hybrid DFT (HSE06) predicts that SrCa2Rh3O8 (R3m) has a calculated band gap of 0.14 eV.
hybrid DFT (HSE06) predicts that AlBr3·6H2O (R-3c) has a calculated band gap of 5.55 eV.
WC predicts that InGeTe2 (P4/mmm) has a calculated band gap of 0.00 eV.
B3LYP predicts that PbFCl-type LaOCl (using the r²SCAN-relaxed structure) has a calculated band gap of 6.09 eV.
GW (G0W0@r²SCAN) predicts that InAl4P4Sb (Imm2) has a calculated band gap of 0.91 eV.
r²SCAN+D3(BJ)-ATM+SOC gives Ba4Hf3O10 (I4/mmm) (+1.5% [100]/[001] shear strain) a calculated band gap of 4.17 eV.
DFT (r2SCAN) predicts that KBiF6 (Ia-3) has a calculated band gap of 3.93 eV.
hybrid DFT (HSE06) predicts that Ra2IrO5 (Pnma) has a calculated band gap of 1.88 eV.
DFT (r2SCAN) predicts that Sc2Pt5Ga (Pbam) has a calculated band gap of 0.00 eV.
DFT (r2SCAN) gives V2SiGe (Pmmm) (at the lattice parameters of Ti2SiGe) a calculated band gap of 0.00 eV.
hybrid DFT (HSE06) gives PbGe2Cl6 (C2/m) (-3% uniaxial strain along [100], other dimensions held) a calculated band gap of 3.72 eV.
hybrid DFT (HSE06) predicts that BaIr2B2 (I4/mmm) has a calculated band gap of 0.00 eV.
hybrid DFT (HSE06) gives Cs2Ti4O9 (C2/m) a calculated band gap of 4.75 eV.
hybrid DFT (HSE06) gives ZnSb2O6 (P4_2/mnm) a calculated band gap of 2.85 eV. As measured, it has an optical gap of 3.38 eV (the weak onset of a forbidden direct transition, at an unstated temperature, from a Tauc plot, on a single crystal).
hybrid DFT (HSE06) predicts that K2YSbTe4 (P2/m) has a calculated band gap of 1.72 eV.
hybrid DFT (HSE06) predicts that Al5P3As2 (Cm) has a calculated band gap of 2.12 eV.